Within r2SCAN meta-GGA, the titanium platinum copper oxide Ti3Pt2CuO (Fd-3m, No. 227) is found to have a V/N of 13 Å³ per atom.
Zn2OSe (I-42d, No. 122) was studied in HSE06 hybrid DFT, where its V/N equals 17 Å³ per atom.
Ba2Mg2Zn2B3As4N3 (P321, No. 150) was studied in r2SCAN meta-GGA, where its V/N equals 20 Å³ per atom.
K10PdPtAg2O4 (I4/mmm, No. 139) was studied in DFT (PBEsol), where its V/N equals 29 Å³ per atom.
the La-Y-Pt compound LaYPt (P4/nmm, No. 129) was studied in r2SCAN meta-GGA, where its V/N equals 28 Å³ per atom.
Within r2SCAN meta-GGA, a randomly mixed alloy of Co2FeAl0.75Si0.25 (Fm-3m, No. 225) is found to have a V/N of 11 Å³ per atom.
Measurements on NiGa (Pm-3m) find a volume of 12.02 Å³/atom (diffraction). Within revTPSS, B2 NiGa is found to have a V/N of 12 Å³ per atom.
Within DFT (PBEsol), PdIn (Pm-3m) is found to have a V/N of 17 Å³ per atom.
In experiments on CsCdAuS2 (Cmme), the volume is 27.93 Å³/atom (diffraction). Within HSE06 hybrid DFT, the cesium cadmium gold sulfide CsCdAuS2 (Cmme, No. 67) is found to have a V/N of 30 Å³ per atom.
Within PET-OMat-S (machine-learned potential), the niobium tungsten sulfide NbW2S4 (C2/m, No. 12) is found to have a V/N of 17 Å³ per atom.
the molybdenum gallium boride MoGa2B (P-1, No. 2) was studied in r2SCAN meta-GGA, where its V/N equals 15 Å³ per atom.
Within r2SCAN+rVV10, AgGe2Te4 (P-42m, No. 111) is found to have a V/N of 32 Å³ per atom.
Within r2SCAN meta-GGA, the yttrium platinum silicide Y3Pt7Si4 (C2/m, No. 12) is found to have a V/N of 17 Å³ per atom.
the indium tin antimonide In4SnSb (P4mm, No. 99) was studied in DFT (PBEsol), where its V/N equals 27 Å³ per atom.
the Ta-Ir-Cu compound TaIrCu2 (I4/mmm, No. 139) was studied in PET-MAD-S 1.6 (machine-learned potential), where its V/N equals 14 Å³ per atom.
the iridium tungsten selenide IrWSe5 (P-1, No. 2) was studied in r2SCAN+rVV10, where its V/N equals 21 Å³ per atom.